crystal, space group, system, method, theoretical band-gap energy [eV], experiment
WMoS4, Pc, "sheet, 1 layer", HSE06+D3, 2.4, "WMoS4 (alloy, P63/mmc): band gap = 2.2 eV (1 layer, 300 K, scanning tunnelling spectroscopy)"
monoclinic SnC2O4 (tin(II) oxalate), "C2/c, #15", -, hybrid DFT (HSE06), 3.8, -
SrMgSnSe4, Fdd2, -, revPBE+D3, 1.9, SrMgSnSe4 (orthorhombic): band gap = 1.8 eV
tetragonal ordered Sc0.25In0.25Al0.5N, "P-4m2, #115", +2.4% (100) biaxial strain, DFT (LDA), 1.5, -
orthorhombic TaMoRuCo4Rh, "Amm2, #38", uniaxially strained by -3% along [100], hybrid DFT (HSE06), 0.0, -
tetragonal ordered ScRh2Ga0.5Al0.5, "P4/mmm, #123", -, hybrid DFT (HSE06), 0.0, -
intermetallic Mg2Pd2Ga3, -, "(001)-cut slab, around 12 Å in thickness, indices relative to the ordered structure's axes", HSE12s, 0.0, -
monoclinic PbNb2O6 (lead metaniobate), "C2/c, #15", -, an optimally tuned hybrid with spin-orbit coupling, 4.1, -
CdAl3SiP5, P21, -, hybrid DFT (HSE06), 2.5, -
Cu5GaSi2Se8, P1, -, r2SCANh, 0.6, -
trigonal InAl5AsSb5, "P3m1, #156", -, PBEsol+D3, 0.5, -
monoclinic Bi2(SO4)3 (bismuth sulfate), "C2/c, #15", -, hybrid DFT (HSE06), 5.7, -
rhombohedral Cs2GeTe3O12, "R-3m, #166", -, hybrid DFT (HSE06), 2.4, -
η-AuSn4, "Ccce, #68", -0.8% (001) biaxial strain, DFT (r2SCAN), 0.0, -
BaPdLiIn, R3m, -, hybrid DFT (HSE06), 0.0, -
monoclinic LiAg2Ga3O6 (lithium silver gallium oxide), "C2/m, #12", -, AM05, 1.3, -